According to PET-OMat-S (machine-learned potential), B1 ScS has a volume per atom of 18 Å3/atom. Experimentally, it has a volume of 17.23 Å³/atom (diffraction).
According to DFT (r2SCAN), ScNbO4 [#30] has a volume per atom of 12 Å3/atom.
At the HSEsol level, RuCoPbO6 [#149] (external pressure of 6 GPa) shows a volume per atom of 10 Å3/atom.
According to DFT-PBEsol, Cd2SnO4 [#55] (ε_[001] = +1.5%, uniaxial) has a volume per atom of 13 Å3/atom. As measured, unstrained Cd2SnO4 (Pbam) has a volume of 12.51 Å³/atom (diffraction).
According to DFT (LDA), C12H14Cl2P2O8 [#2] has a volume per atom of 10 Å3/atom.
At the DFT-PBEsol level, MnAgCuAl [#216] shows a volume per atom of 14 Å3/atom.
According to DFT (r2SCAN), Zr6RuO [#2] has a volume per atom of 19 Å3/atom.
According to PET-OMat-S (machine-learned potential), ordered Sc2Cd0.5Zn0.5Cu [#166] (+1.5% biaxial strain parallel to (0001)) has a volume per atom of 19 Å3/atom.
According to DFT (r2SCAN), NaTmSe2 [#166] has a volume per atom of 25 Å3/atom.
According to rSCAN, GaAl2P3 [#156] (ε_[0001] = +3%, uniaxial) has a volume per atom of 21 Å3/atom.
According to DFT (r2SCAN), BaInSn [P3m1] has a volume per atom of 36 Å3/atom.
According to DFT (r2SCAN), Sn [#12] has a volume per atom of 37 Å3/atom. In the lab, Sn (I41/amd) shows a volume of 27.05 Å³/atom (diffraction).
According to r²SCAN+U, Rb2UF6 [Cmcm] has a volume per atom of 18 Å3/atom. Experimentally, it has a volume of 17.70 Å³/atom (diffraction).
At the DFT (r2SCAN) level, Fe4Pd5Cu [P4/mmm] shows a volume per atom of 14 Å3/atom.
According to r²SCAN+rVV10, LaSc5Sb6 [C2/m] has a volume per atom of 27 Å3/atom.
According to LAK, RbGeH3 [#11] has a volume per atom of 19 Å3/atom.